[DFT (r2SCAN)] IrGa3 (Cmcm, orthorhombic): distance to the convex hull = 21 meV per atom, E_coh per atom = 4.30 eV/atom, total density of states (TDOS) at E_F = 0.30 per eV per atom, unenhanced Sommerfeld coefficient γ = 2.88 mJ/(mol K²), theoretical density = 10.37 g/cm³, DFT+SOC formation energy = -0.375 eV/atom; vs lab value: IrGa3 (P42/mnm): formation enthalpy -165 kJ/mol, or -0.427 eV/atom (298 K, direct synthesis calorimetry)
[r2SCAN, harmonic, at constant volume] TaW2B (Cmcm, orthorhombic): constant-volume heat capacity at 298 K (r2SCAN, harmonic approximation) = 86.0 J/(mol K)
[PBEsol+DMFT] LaCo2Sn2B (P4/mmm, tetragonal), with the lattice vectors of LaCo2Ga2B: Sommerfeld coefficient = 17.064 mJ/(mol K²)
[DFT (r2SCAN)] YNi2Sb (P63/mmc, hexagonal): distance to the convex hull = 137 meV per atom, E_coh per atom = 4.60 eV/atom, total density of states (TDOS) at E_F = 0.47 per eV per atom, unenhanced Sommerfeld coefficient γ = 4.44 mJ/(mol K²), theoretical density = 7.80 g/cm³, DFT+SOC formation energy = -0.604 eV/atom
[DFT (r2SCAN)] NbRhGa (P-62m, hexagonal): distance to the convex hull = 26 meV per atom, E_coh per atom = 5.51 eV/atom, total density of states (TDOS) at E_F = 0.51 per eV per atom, unenhanced Sommerfeld coefficient γ = 3.63 mJ/(mol K²), theoretical density = 9.63 g/cm³
[r2SCAN+U+rVV10] Rb2KCu2Cl7 (I4/mmm, tetragonal): distance to the convex hull = 37 meV per atom, total density of states (TDOS) at E_F = 0.15 per eV per atom, unenhanced Sommerfeld coefficient γ = 4.1 mJ/(mol K²), theoretical density = 3.27 g/cm³
[PBEsol+DMFT at 600 K with a fixed double counting] Ti2Sn3 (Cmce, orthorhombic): share of the density of states projected onto magnetic ions at the poorer gap edge in dynamical mean-field theory (0 if there is no gap or a wide band sets it) = 0.00 %, electronic heat capacity coefficient by DMFT = 7.5 mJ/(mol K²)
[DFT (r2SCAN)] AlTa4S8 (F-43m, cubic): distance to the convex hull = 45 meV per atom, E_coh per atom = 5.76 eV/atom, total density of states (TDOS) at E_F = 0.43 per eV per atom, unenhanced Sommerfeld coefficient γ = 13.1 mJ/(mol K²), theoretical density = 6.74 g/cm³, DFT+SOC formation energy = -1.215 eV/atom